formula; symmetry; experiment; method; vibrational contribution to the entropy at 50 K [J/(mol K)]; vibrational contribution to the entropy at 100 K [J/(mol K)]; vibrational contribution to the entropy at 200 K [J/(mol K)]; vibrational contribution to the entropy at 298 K [J/(mol K)]; vibrational contribution to the entropy at 600 K [J/(mol K)]; vibrational contribution to the entropy at 1000 K [J/(mol K)]
BaMg2V2O8; I41/acd; -; r2SCAN meta-GGA; 14; 56; 153; 239; 429; 584
ordered Hg0.25Cd0.75S; Pmn21, orthorhombic; -; r2SCAN+rVV10; 16.2; 33.0; 59.0; 76.8; 110.4; 135.6
Ca2PI; R-3m, rhombohedral; -; r2SCAN+rVV10; 18.0; 52.0; 105.6; 142.0; 209.6; 260.0
YCuZnAs2; P3m1, trigonal; -; r2SCAN meta-GGA; 21.0; 66.5; 137.5; 184.0; 269.0; 332.0
CsErZnSe3; Cmcm, orthorhombic; -; r2SCAN+rVV10; 43.2; 106.8; 196.2; 252.6; 355.2; 431.4
Ba2Bi2O2Te3; C2/m, monoclinic; -; r2SCAN+rVV10; 74.7; 171.0; 297.9; 380.7; 531.9; 645.3
Na4UO5; I4/m, tetragonal; standard entropy 247.5 J/(mol K) (polycrystal, 298.15 K, integration of low-temperature relaxation calorimetry); r2SCAN meta-GGA; 14; 55; 149; 226; 384; 508
AuAsO2; C2, monoclinic; -; r2SCAN+rVV10; 19.2; 42.8; 80.4; 109.2; 169.6; 218.4
BiCu2F6; C2/m; -; r2SCAN meta-GGA; 36.9; 100.8; 208.8; 287.1; 435.6; 548.1
SbAs2P; Pm, monoclinic; -; r2SCAN+rVV10; 24.0; 58.0; 110.8; 146.8; 214.0; 264.4
Cu2InBS4; I-4, tetragonal; -; r2SCAN meta-GGA; 24.0; 71.2; 154.4; 218.4; 345.6; 444.8
ZnTi2O2(PO4)2; Fdd2; -; r2SCAN meta-GGA; 20; 68; 170; 258; 464; 638
Gd2GeCl2; P-3m1, trigonal; -; r2SCAN+rVV10; 22.0; 69.0; 141.0; 188.0; 273.5; 336.5
Pb2Te3; C2/c; -; r2SCAN+rVV10; 77.0; 147.5; 229.0; 278.0; 364.5; 428.5
NbRhSi; Pnma, orthorhombic; -; r2SCAN meta-GGA; 3.6; 18.6; 50.7; 75.6; 124.2; 161.7
rocksalt scandium monosulphide (ScS); Fm-3m, cubic; -; r2SCAN meta-GGA; 3.0; 13.8; 36.4; 53.4; 86.4; 111.4
AgBi2O3F; P21/m, monoclinic; -; r2SCAN+rVV10; 35.0; 84.0; 163.8; 221.2; 335.3; 422.1
AgCd2GaS4; I-42m, tetragonal; -; r2SCAN meta-GGA; 50.4; 113.6; 213.6; 284.0; 416.8; 517.6
Ca2PtRhO6; C2/m; -; r2SCAN meta-GGA; 7; 35; 108; 176; 326; 447
Y2PtN2; I4/mmm, tetragonal; -; r2SCAN meta-GGA; 11.5; 38.5; 88.0; 126.5; 205.5; 267.0
LaAs2P3; P21/m, monoclinic; -; r2SCAN meta-GGA; 24.6; 66.6; 136.8; 187.8; 286.8; 361.8
Ni2GaSbO6; R3; -; r2SCAN+U; 6; 31; 102; 168; 316; 438
Sn3S4; C2/m, monoclinic; -; r2SCAN+rVV10; 42.0; 101.5; 194.6; 257.6; 375.9; 464.1
LiBH4·H2O; P21/c, monoclinic; -; r2SCAN+rVV10; 7.2; 26.1; 68.4; 104.4; 190.8; 272.7